DFT results

| Formula | Symmetry | Case | Theory | Remark | Result | experiment |
|---|---|---|---|---|---|---|
| HgZn3S3Te | R3m | -1.6% [1-100] uniaxial strain | Stillinger-Weber (force field) | - | wavenumber of the lowest-lying optical phonon at the Brillouin zone centre (negative if imaginary) 39.83 1/cm | - |
| LaThAs2 | R-3m | spin-orbit: if heavy | the Boltzmann equation for a metal (on r2SCAN's electron-phonon coupling, with PBEsol's spin-orbit correction) | - | phonon-limited electrical resistivity at 300 K (r2SCAN, including any spin-orbit correction) 19.01 μΩ-cm; lowest principal value of ρe-ph at 300 K from r2SCAN with any correction for spin-orbit interaction 17.94 μΩ-cm; resistivity along the most resistive direction divided by that along the least resistive (r²SCAN, any spin-orbit correction included) 1.09; electronic mean free path ℓ at T = 300 K from r²SCAN, with any spin–orbit coupling correction included 10.2 nm; electron mean free time in the Drude model at 300 K 14.5 fs; line resistivity at 8 nm linewidth and 300 K (square cross-section, r2SCAN with any spin-orbit coupling correction) 44.4 μΩ-cm | - |
| HfTaW | Imma | - | DFT (r2SCAN) | - | volume-normalised absorption cross-section of a small spherical particle in water over 400–700 nm 9.3 μm²/μm³; volume-normalised absorption cross-section of a small spherical particle in water over 700–1350 nm 4.7 μm²/μm³ | - |
| Mg2AuIn | Fm-3m | - | DFT (LDA) | - | wavenumber of the lowest-lying optical phonon at the Brillouin zone centre (negative if imaginary) 62.56 1/cm | - |
| Bi2O3 | R3 | - | DFT (r2SCAN) | - | volume 20.9 Å^3/atom | Bi2O3 (P-421c): volume = 16.88 Å³/atom (diffraction) |
| K2GeSi6O15 | P-1 | - | a fit to the RPA's screening (on r2SCAN's bands) | - | range-separation parameter 1.41 Å⁻¹ | - |
| AgCuCdSiSe4 | I-4 | - | r2SCAN+SOC | The undoped crystal's own electrons and holes change the coefficient by 10 μV/K or more up to 10¹⁸ per cm³ at 600 K and up to 10¹⁹ at 900 K, and the second set's often at heavier doping and lower temperature too. Those values, of which some even have their sign reversed, hang on the gap, and on giving electrons and holes the same relaxation time. r2SCAN usually makes a gap too narrow. HSE06 gives these bands a gap of 1.32 eV | ni(600 K) 4.7e+16 per cm³; ni(900 K) 8.6e+17 per cm³ | - |
| NaB(OH)4 | P212121 | - | DFT (r2SCAN) | signs depend on the cell's orientation | 52 component of the linear electro-optic tensor r 0.67 pm/V; 41 component of the linear electro-optic tensor r 0.46 pm/V; 63 component of the linear electro-optic tensor r 0.38 pm/V | - |
| Sc4NiIn3 | P4/mmm | - | DFT (r2SCAN) | - | bulk elastic modulus 80 GPa | - |
| CoMnCrO4 | P4122 | - | hybrid DFT (HSE06) | - | size of the largest magnetic moment inside any manganese atomic sphere 4.00 μ_B; size of the largest magnetic moment inside any chromium atomic sphere 2.48 μ_B | - |
| LiCaPdF6 | P42nm | - | hybrid DFT (HSE06) | - | theoretical Eg (direct) 2.63 eV | - |
| BaY2WTe6 | P21/m | - | r2SCAN+rVV10 | - | total magnetic moment per atom 0.00 μ_B/atom | - |
| Ga2SnO4 | Ama2 | p-type carriers | HSE06+SOC | - | S (600 K, doping 1e+18 cm⁻³) 783 uV/K; S (600 K, doping 1e+19 cm⁻³) 585 uV/K; S (600 K, doping 1e+20 cm⁻³) 386 uV/K; S (600 K, doping 1e+21 cm⁻³) 189 uV/K | - |
| Lu2(CN2)3 | R-3c | Lu 4d core level, reference: lutetium, in space group 194 | DFT (r2SCAN) | - | core-level binding energy shift -0.51 eV; core-level shift in the initial-state approximation -2.47 eV; screening contribution to ΔEB 1.96 eV | - |
| CrTi4Se8 | R-3m | - | DFT (r2SCAN) | - | Cr 3d partial density of states at the Fermi level per eV per Cr atom 0.91; Ti 3d partial density of states at the Fermi level per eV per Ti atom 1.01; Se 4p partial density of states at the Fermi level per eV per Se atom 0.094 | - |
| Mn2ZrF8·6H2O | C2/c | - | r2SCAN+U+rVV10 | - | C46 -2.5 GPa | - |